When Cu<sub>3</sub>In [#139] is calculated with PET-MAD-S 1.6 (machine-learned potential), the lowest optical phonon at the zone centre (negative if imaginary) is 107.6 cm⁻¹.
When HgZn<sub>2</sub>SeTe<sub>2</sub> [#44] ([010] axis strained by +1%, remaining dimensions unchanged) is calculated with Stillinger-Weber (force field), the lowest optical phonon at the zone centre (negative if imaginary) is 55.10 cm⁻¹.
We ran r2SCAN meta-GGA on PdPt<sub>3</sub> [#139] (in the PdCu<sub>3</sub> lattice) and found that its lowest optical phonon at the zone centre (negative if imaginary) is 182.6 cm⁻¹, its resistivity from phonons at 300 K (in the basal plane) is 4.976 μΩ cm, its resistivity from phonons at 300 K (along c) is 6.864 μΩ cm, its electron-phonon coupling constant λ is 0.340 and its electrons' mean free path at 300 K is 10.07 nm.
We ran B3LYP+SOC on Rb2CdF2Br2 [I4/mmm] (on the lattice of Rb2CdF2Cl2) and found that its lowest optical phonon at the zone centre (negative if imaginary) is 45.43 cm⁻¹.
We ran r2SCAN meta-GGA on NiCuTe [#216] (at 5 GPa) and found that its lowest optical phonon at the zone centre (negative if imaginary) is 133.1 cm⁻¹.
We ran r2SCAN+D3(BJ) on Cu<sub>2</sub>SiO<sub>3</sub> [#36] ((100) biaxial strain, ε = +0.8%) and found that its lowest optical phonon at the zone centre (negative if imaginary) is 56.05 cm⁻¹.
We ran r2SCAN meta-GGA on PdNi2Tl [P4/mmm] and found that its lowest optical phonon at the zone centre (negative if imaginary) is 94.35 cm⁻¹.
When CaSc2SnO6 [R3] is calculated with r2SCAN meta-GGA, the lowest optical phonon at the zone centre (negative if imaginary) is 172.8 cm⁻¹, the mean electronic relative permittivity is 4.038, the long-wavelength refractive index (mean over directions) is 2.010 and the birefringence (extraordinary less ordinary index) is -0.064.
When AcAg<sub>2</sub>BS<sub>4</sub> [#23] (ε_[100] = -3.6%, uniaxial) is calculated with DFT (PBEsol), the lowest optical phonon at the zone centre (negative if imaginary) is 40.70 cm⁻¹.
When Zr3TaN [Pm-3m] is calculated with SG4, the lowest optical phonon at the zone centre (negative if imaginary) is 132.7 cm⁻¹.
In the lab, unstrained GeO2 (P42/mnm) shows an electronic permittivity of 4.1 (in the basal plane). In the lab, unstrained GeO2 (amorphous) shows a refractive index of 1.607 (at 589 nm). We ran DFT (PBEsol) on GeO<sub>2</sub> [#46] (ε_[100] = -2%, uniaxial) and found that its lowest optical phonon at the zone centre (negative if imaginary) is 68.89 cm⁻¹, its mean electronic relative permittivity is 2.455 and its long-wavelength refractive index (mean over directions) is 1.567.
We ran SevenNet-l3i5 (machine-learned potential) on ordered MoGe<sub>0.25</sub>Si<sub>1.75</sub> [#25] and found that its lowest optical phonon at the zone centre (negative if imaginary) is 134.6 cm⁻¹.